Calculated properties

We ran PBE on Ag₂BaGeSe₄ [I222, no. 23] and found that its formation energy per atom is -0.73 eV atom⁻¹.

We ran r²SCAN on NaAsF₆ [Fm3̄m, no. 225] and found that its theoretical density is 2.74 g cm⁻³, its E_hull (compound itself excluded from the hull) is 10 meV per atom and its cohesive energy E_c is 3.73 eV atom⁻¹.

When cubic BaF₂ (+3% uniaxial strain along [110]) is calculated with HSE06@PBE, the calculated VBM–CBM gap is 8.80 eV. In the lab, unstrained BaF2 (Fm-3m) shows a band gap of 10.6 eV (probably a direct gap, at 298 K, by two-photon absorption).

We ran LDA on cubic CdS [F4̄3m, no. 216] and found that its volume per atom is 24.1 Å^3/atom. As measured, it has a volume of 24.81 Å³/atom (diffraction).

When K₂TiWO₆ [R3m, no. 160] is calculated with r²SCAN, the theoretical density is 5.51 g cm⁻³, the E_hull (compound itself excluded from the hull) is 23 meV per atom and the cohesive energy E_c is 5.78 eV atom⁻¹.

When Zr [Fm-3m] is calculated with PET-OMAD-S (machine-learned potential), the volume per atom is 22.2 Å^3/atom. When Zr (Im-3m) is measured, the volume is 23.72 Å³/atom (diffraction).

When a sheet of Mo2S3Se [C2/m] (1 layer) is calculated with PBE+D3(BJ), the cleavage energy E_cl is 0.53 J m⁻².

When TlTeBrF₆ [R3m, no. 160] (start: HSE06) is calculated with derived from G₀W₀@HSE06, the E_g(G0W0) − E_g(HSE06) is 1.77 eV.

When Hg3AsSe4I [P63mc] is calculated with HSE06+D3, the formation energy per atom is -0.27 eV atom⁻¹.

When CuBr-IV [P4/nmm, no. 129] is calculated with r²SCAN+rVV10, the B_0 is 25 GPa. Experiment gives CuBr (F-43m) a bulk modulus of 36.6 GPa (powder, high-pressure neutron diffraction).

We ran PET-OMat-S (machine-learned potential) on the point defect Ge_Sn× (site 1 of 2) in SnSi₂Ge₃ [P3m1, no. 156] (48-atom cell, from the pure elements) and found that its E_f is -0.31 eV.

We ran a learned potential, harmonic, on a structure that the potential relaxed and DFT didn't on BaPtHI [P3m1] (element: Ba) and found that its frequency of the softest zone-centre optic mode with a machine-learning interatomic potential (negative when imaginary) is -68 cm-1, its MLIP highest zone-center phonon frequency without the non-analytical correction is 2046 cm-1, its lowest vibrational wavenumber among modes that double the unit cell (machine-learned force field, negative when imaginary) is -68 cm-1, its imaginary soft-mode frequency from an ML potential (most negative value, 0 if none) is -68 cm-1 and its phonon ω_max (MLIP) is 2055 cm-1.

When CsYZnTe₃ [Cmcm, no. 63] is calculated with r²SCAN+rVV10, the theoretical density is 5.21 g cm⁻³, the E_hull (compound itself excluded from the hull) is -20 meV per atom and the cohesive energy E_c is 3.70 eV atom⁻¹. When it is measured, the density is 5.229 g/cm³ (orthorhombic, 153 K, calculated from X-ray cell).

We ran PBE on the point defect v_Cd× (site 2 of 2) in Cd₂SeSO₈ [Pm, no. 6] (24-atom cell, from the pure elements) and found that its E_f is 5.64 eV.

When PbAlGeH [P3m1, no. 156] is calculated with revPBE, the formation energy per atom is 0.17 eV atom⁻¹.

When Rb₂SnBr₄ [Cmce, no. 64] is calculated with r²SCAN+rVV10, the formation energy per atom is -1.48 eV atom⁻¹.

When ScAlCO [P6₃mc, no. 186] is calculated with r²SCAN+D4, the magnetic moment is 0.00 μB/atom.

When the (001) surface of Ca₂(O₂)Cl₂ [C2/m, no. 12] is calculated with band alignment in G0W0 (on r²SCAN's bands), the surface ionization energy (G0W0) is 9.62 eV and the depth of the G0W0 conduction band minimum below the vacuum level at the most stable surface is 2.65 eV.

When Cs2AgYCl6 [Fm-3m] is calculated with PBEsol, the calculated minimum direct band gap is 4.056 eV.

When RuO(PO₄) [C2/c, no. 15] is calculated with r²SCAN, the theoretical density is 4.17 g cm⁻³, the E_hull (compound itself excluded from the hull) is -25 meV per atom and the cohesive energy E_c is 5.08 eV atom⁻¹.

When LiMg [Fd3̄m, no. 227] is calculated with r²SCAN, the shear modulus μ is 11.5 GPa and the Young's modulus E is 30.1 GPa.

We ran r²SCAN with independent particles and HSE06's gap on NaAg(NO₂)₂ [Cm, no. 8] (gap: HSE06, wavelength: 589, thickness: 500) and found that its electronic contribution to the relative permittivity at the independent-particle level is 3.04.

When quartz (SiO₂) [P3₁21, no. 152] (at 2 GPa) is calculated with LDA, the calculated VBM–CBM gap is 5.79 eV. Measurements on SiO2 (quartz, P3121) at ambient pressure find a band gap of 9.0 eV (approximate).

We ran PBE+D3(BJ) on an atomically thin sheet of TiPd₂Te₄Se₂ [P3m1, no. 156] (1 layer) and found that its cleavage energy E_cl is 0.79 J m⁻².